Simulation summary

Zr5W3 (space group P4/mmm) by DFT-r2SCAN => cell volume per atom 20.0 Å^3/atom
Zn2Mn(PO4)2 (space group P-1) by r²SCAN+U => cell volume per atom 11.4 Å^3/atom
ZrO2 (space group P-62m) by DFT-r2SCAN => cell volume per atom 10.0 Å^3/atom [measured: ZrO2 (P21/c): volume 11.70 Å³/atom (diffraction)]
TlAg2AsS4 (space group I222) by DFT-r2SCAN => cell volume per atom 23.9 Å^3/atom
normal spinel Mg2SnO4 (space group Fd-3m) by PBEsol+D3(BJ) => cell volume per atom 11.1 Å^3/atom
RhCu6Au (space group P4/mmm) by DFT-r2SCAN => cell volume per atom 12.6 Å^3/atom
C12H18 (space group P-1) by r²SCAN+rVV10 => cell volume per atom 7.6 Å^3/atom [measured: volume 8.03 Å³/atom (129 K, diffraction)]
Zn(OH)Cl (space group Pna2_1) by DFT-PBEsol => cell volume per atom 15.9 Å^3/atom
BaAgZn2 (space group R-3m) by DFT-r2SCAN => cell volume per atom 25.6 Å^3/atom
HgPt2Se3 (space group P-3m1) by DFT-r2SCAN => cell volume per atom 21.5 Å^3/atom [measured: HgPt2Se3 (C2/m): volume 23.82 Å³/atom (diffraction)]
CaAuGa6 (space group P4/mmm), +3% biaxial strain in the (001) plane by MACE-MPA-0 (machine-learned potential) => cell volume per atom 21.1 Å^3/atom
dizirconium silicide (Zr2Si) (space group I4/mcm) by DFT-r2SCAN => cell volume per atom 19.4 Å^3/atom [measured: volume 19.39 Å³/atom (diffraction)]
RhCu5Au4 (space group P4/mmm) by DFT-r2SCAN => cell volume per atom 14.2 Å^3/atom
Sr3Ni2PuO9 (space group P-3m1) by r²SCAN+U => cell volume per atom 12.7 Å^3/atom
FrRb2PtO2 (space group Pnnm) by r²SCAN+rVV10 => cell volume per atom 26.5 Å^3/atom
Ru2CuNi (space group P4mm) by MS1 => cell volume per atom 12.3 Å^3/atom
Gd3AsO7 (space group Pnma) by DFT-r2SCAN => cell volume per atom 12.7 Å^3/atom
RbTlS4 (space group P1) by r²SCAN+rVV10 => cell volume per atom 28.4 Å^3/atom
MgGe(OH)6 (space group R-3) by HSE06+D3 => cell volume per atom 7.3 Å^3/atom
MgSi2Se5 (space group I-4m2) by r²SCAN+rVV10 => cell volume per atom 24.2 Å^3/atom
BeAl2SiN4 (space group I-42m) by DFT (LDA) => cell volume per atom 9.3 Å^3/atom
NbMo2Ir (space group Ama2) by MS-PBEl => cell volume per atom 15.7 Å^3/atom
1T-vanadium(IV) selenide by rev-vdW-DF2 => cell volume per atom 19.7 Å^3/atom
C15H10O3 (space group Cc) by r²SCAN+rVV10 => cell volume per atom 9.4 Å^3/atom